Calculated properties

## NbRhSe4 (Pmn21)
r2SCAN+rVV10 results
hull distance: 0.0 meV atom⁻¹
crystal binding energy relative to isolated atoms: 4.69 eV per atom
density: 6.52 g/cm^3

## AgAsS (Pnma), at 300 kelvin
DFT (r2SCAN) results
frequency ω at which the normalized cumulative κ_L of 100 nm grains reaches 50%: 47 cm^-1
frequency ω at which the normalized cumulative κ_L of 100 nm grains reaches 90%: 139 cm^-1

## intermetallic Ir2Ga9 (P2_1/c)
DFT (r2SCAN) results
calculated VBM–CBM gap: 0.0 eV
measured: Ir2Ga9 (Pc): band gap = 0 eV (a metal, no gap)

## Sn3GeO8 (Immm)
DFT (r2SCAN) results
average linear thermal expansion coefficient at 100 K: 1.2 10⁻⁶/K
average linear thermal expansion coefficient at 200 K: 3.1 10⁻⁶/K
average linear thermal expansion coefficient at room temperature: 4.4 10⁻⁶/K
average linear thermal expansion coefficient at 400 K: 5.2 10⁻⁶/K
average linear thermal expansion coefficient at 500 K: 5.6 10⁻⁶/K
average linear thermal expansion coefficient at 700 K: 6.1 10⁻⁶/K

## calcium bismuth nitride (Ca3BiN) (P6_3/mmc), at 300 kelvin
r2SCAN+rVV10 results
phonon thermal conductivity: 5.6 W/(m·K)
isotopically pure lattice thermal conductivity: 5.7 W/(m·K)
polycrystalline lattice thermal conductivity (100 nm grain size): 4.4 W/(m·K)
lattice thermal diffusivity: 3.7 mm²/s
heat capacity at constant volume (C_v): 1.51 MJ/(m³ K)
heat-capacity-weighted anharmonic linewidth-to-frequency ratio in percent: 1.7

## magnesium palladium boride (MgPd3B) (C2)
DFT (r2SCAN) results
g(E_F): 0.23 per eV per atom

## IrNiSbO6 (P4_2nm)
r2SCAN+U results
phonon cutoff frequency: 784 cm^-1
centroid of the phonon DOS: 402 cm^-1
T_D derived from the average phonon frequency: 771 K
largest phonon band gap: 97 cm^-1
ZPE: 74.8 meV atom⁻¹
specific heat c_v at 298 K: 0.346 J/(g K)

## intermetallic ScIn4 (I4/m)
DFT (r2SCAN) results
V_zz at the Sc nucleus: 0.35 ×10²¹ V/m²
asymmetry parameter of the electric field gradient at Sc: 0.00
Sc quadrupolar coupling magnitude: 1.85 MHz
highest zero-field quadrupole resonance frequency of the Sc nuclei: 0.396 MHz
V_zz at the In nucleus: 9.92 ×10²¹ V/m²
asymmetry parameter of the electric field gradient at In: 0.55

## barium cadmium arsenide (Ba2Cd2As3) (C2/m), at 300 kelvin
r2SCAN+rVV10 results
intragrain lattice thermal conductivity along a for a grain size of 100 nm: 1.1 W/(m·K)
lattice thermal conductivity along the b axis within a single 100 nm grain: 1.6 W/(m·K)
intragranular κ_lat along the c axis (grain size 100 nm): 1.1 W/(m·K)

## intermetallic Ta2Nb5Co6 (R-3m)
DFT (r2SCAN) results
remark: With all its spins parallel, the crystal lies 9.4 meV per spin above this order in r2SCAN, which is far less than in the model. So its spins don't follow the model, and none of these values can be relied on
T_CW: -198 K

## YPu2I6 (C2/m)
r2SCAN+rVV10 results
Drude plasma frequency: 1.06 eV
RMS Fermi velocity: 1.43 ×10⁵ m/s
electrical resistivity times electron MFP: 91.4 ×10⁻¹⁶ Ω m²
ħω_p,min: 0.20 eV
maximum plasma energy ħω_p: 1.74 eV
resistivity–mean free path product along the best axis: 38.6 ×10⁻¹⁶ Ω m²

## TaSbO5 (C2/c)
r2SCAN+rVV10 results
formation energy: -2.3 eV per atom